According to r2SCANh, rock-salt lanthanum antimonide in Fm-3m has a formation energy from the elements of -1.61 eV atom⁻¹. Experiment gives it a formation enthalpy of -261.1 kJ/mol (300 K, direct-reaction isoperibol calorimetry).

According to PBEsol, Si₃Se₄ in C2/m has an average volume per atom of 20.5 Å3/atom.

At the r2SCAN level, a (112) slab of ordered Hf₀.₇₅Ti₀.₂₅O₂ in I-42m (top layer O, then O and 2 O, from the bulk band edges) shows a surface ionization potential (IP) of 7.57 eV.

At the r2SCAN level, Zn₂PdBa₂ in C2/m shows a minimum Pd–Zn interatomic distance of 2.59 Å, a minimum Ba–Zn interatomic distance of 3.34 Å and a minimum Ba–Pd interatomic distance of 3.36 Å.

According to r2SCAN, InPt₅Te in P4/mmm has a theoretical electronic band gap Eg with SOC included of 0.00 eV.

At the r2SCAN+DMFT at 600 K with a fixed double counting level, AlGaFe in I4mm (double counting: fixed, bands: r2scan, kelvin: 600) shows a magnetic-ion share of the DMFT DOS at the gap edge where that share is smaller (0 if gapless or if a wide band sets the gap) of 0.00 %.

According to r2SCAN+rVV10, ordered MgSnAs₀.₅P₁.₅ in C2 has a single-crystal elastic constant C44 of 36.4 GPa, a single-crystal elastic constant C55 of 24.7 GPa, a single-crystal elastic constant C66 of 38.9 GPa, a single-crystal elastic constant C15 of -11.8 GPa, a single-crystal elastic constant C25 of 1.1 GPa and a single-crystal elastic constant C35 of 9.4 GPa.

At the r2SCAN level, VTi₃C₄ in Cmmm shows an elastic compliance S11 at 0 K of 2.08 1/TPa, an elastic compliance S22 at 0 K of 2.01 1/TPa, an elastic compliance S33 at 0 K of 2.08 1/TPa, an elastic compliance S12 at 0 K of -0.39 1/TPa, an elastic compliance S13 at 0 K of -0.45 1/TPa and an elastic compliance S23 at 0 K of -0.39 1/TPa.

At the v2-sregTM level, 3R-MoS2 in R3m (+3% shear strain between [1-100] and [0001]) (remark: doubtful) shows an effective mass of electrons of 0.65 m₀. In the lab, MoS2 (P63/mmc) shows an electron mass of 0.85 m_e (approximate, electron-doped surface layer, density of order 1e13 cm-2, ARPES).

According to HSE06, AgCuSc₂ in P4/mmm has a theoretical energy gap of 0.00 eV.

According to r2SCAN, Cu/Ge site exchange in ε1-copper germanide (charge: 0) has a formation energy of a close antisite pair of 0.76 eV.

According to r2SCAN+rVV10 with dielectric-dependent hybrid r2SCAN band edges, the ZnGeAs₂(110) [I-42d]/CdSnP₂(110) [I-42d] interface (remark: not checked against measurements) has a VBO (ZnGeAs₂ − CdSnP₂) of 0.43 eV and a CBO (ZnGeAs₂ − CdSnP₂) of 0.12 eV.

According to r2SCAN, InNi₂La₂ in P4/mbm has a Ni quadrupolar coupling constant CQ (absolute value) of 23.8 MHz, a max. NQR freq. (Ni) of 11.9 MHz, a main component Vzz of the EFG tensor at In of 5.76 ×10²¹ V/m², a quadrupole asymmetry parameter for indium of 0.00, an In quadrupolar coupling constant CQ (absolute value) of 108 MHz and a max. NQR freq. (In) of 17.9 MHz.

According to r2SCAN+rVV10, ThAc₄P₅ in I4/m has a ⟨V_Bader⟩(Ac) of 25.9 Å³, a ⟨V_Bader⟩(Th) of 23.9 Å³ and a ⟨V_Bader⟩(P) of 33.7 Å³.

At the r2SCAN level, NO₂₂Zr₆S₅F₁₅ in P1 shows a formation energy from the elements of -2.56 eV atom⁻¹.

At the r2SCAN level, Tc₂Sr₂Si₂C in C2/m shows a Tc 4d PDOS per atom integrated over occupied states of 6.3, an EF-referenced center of mass of the occupied Tc 4d partial DOS of -2.54 eV, a Si 3p PDOS per atom integrated over occupied states of 3.2, an EF-referenced center of mass of the occupied Si 3p partial DOS of -2.58 eV, a C 2p PDOS per atom integrated over occupied states of 3.2 and an EF-referenced center of mass of the occupied C 2p partial DOS of -3.45 eV.

According to r2SCAN, Y2Ti4Ga3C3 in C2/c has a 4d-projected local density of states at the Fermi level per eV per yttrium atom of 0.40, a 3d-projected local density of states at the Fermi level per eV per titanium atom of 0.64, a 4s-projected local density of states at the Fermi level per eV per gallium atom of 0.014, a 4p-projected local density of states at the Fermi level per eV per gallium atom of 0.15 and a 2p-projected local density of states at the Fermi level per eV per carbon atom of 0.060.

According to r2SCAN, In3GaN2SbP in Cm has a first-shell ⟨d⟩ at the Ga site of 1.952 Å.

At the TM level, PtMn₃As in P-4m2 (remark: doubtful: the cell isn't fully relaxed) shows an average volume per atom of 18.2 Å3/atom.

At the r2SCAN shifted to the HSE06 gap level, AlNiZrLi in F-43m shows a refractive index in the long-wavelength limit of 4.57, an electronic contribution to the dielectric constant of 20.9, a refractive index at 589 nm of 4.08, a direct absorption onset at α = 1 μm⁻¹ of 1.31 eV, a theoretical optical absorption onset relative to Eg of 0.22 eV and a direct absorption onset at α = 10 μm⁻¹ of 1.49 eV.

According to r2SCAN, ZnSi₂P₃ in Imm2 has a maximum ρλ over the transport axes of 237 ×10⁻¹⁶ Ω m².

According to r2SCAN, IrRuCr₄ in F-43m has a density of states at the Fermi level with spin-orbit coupling of 0.73 per eV per atom and an E_coh (SOC) of 4.30 eV atom⁻¹.

According to r2SCAN, Ru₄ThB₄ in I4₁/acd has a distance between nearest boron atoms of 1.81 Å, a minimum Ru–B interatomic distance of 2.14 Å and a minimum Th–Ru interatomic distance of 2.96 Å.

At the r2SCAN level, Hf3Ta3N in Fd-3m shows a main component Vzz of the EFG tensor at Hf of -7.94 ×10²¹ V/m², a quadrupole asymmetry parameter for hafnium of 0.77, a Hf quadrupolar coupling constant CQ (absolute value) of 647 MHz, a max. NQR freq. (Hf) of 130 MHz, a main component Vzz of the EFG tensor at N of 0.55 ×10²¹ V/m² and a quadrupole asymmetry parameter for nitrogen of 0.00.

According to diffusion Monte Carlo on cohesion (with LDA's fixed nodes), chalcopyrite magnesium silicon arsenide has an E_coh (DMC) of 3.40 eV atom⁻¹.

At the LDA level, CdGa2Se2Te2 in C2 shows a theoretical energy gap of 0.96 eV.

At the r2SCAN level, a (10-11) slab of Sn₆Mn₆Zr in P6/mmm (top layer 2 Sn, then 3 Mn) shows an outward shift δz of outer Sn atoms with respect to mid-slab of 0.03 Å.

At the PBEsol level, Lu₄N₂O₃ in C2/m shows a formation energy from the elements of -2.62 eV atom⁻¹.

According to r2SCAN, Ta₂AlLa₂KO₁₀ in C2/c has an average volume per atom of 13.8 Å3/atom.

According to r2SCAN+U with spin–orbit coupling, NiCaO₃ in P6₃mc has an intrinsic Seebeck coefficient along the a axis at 900 K of 576 μV K⁻¹ and an intrinsic c-axis thermopower at 900 K of 14 μV K⁻¹.

At the r2SCAN with HSE06 band edges level, a H interstitial (Hᵢ) in HfBa₂O₄ in I4/mmm shows a transition level ε(-/+) measured from the VBM of 3.23 eV and a transition level ε(-/+) measured down from the CBM of 1.62 eV.

At the r2SCAN level, RbRuTeO6 in P312 shows a convex hull distance ΔE_hull of 7 meV/atom, a cohesive energy Ec of 4.21 eV atom⁻¹, a crystal density of 4.57 g/cc and a DFT+SOC formation energy of -1.276 eV atom⁻¹.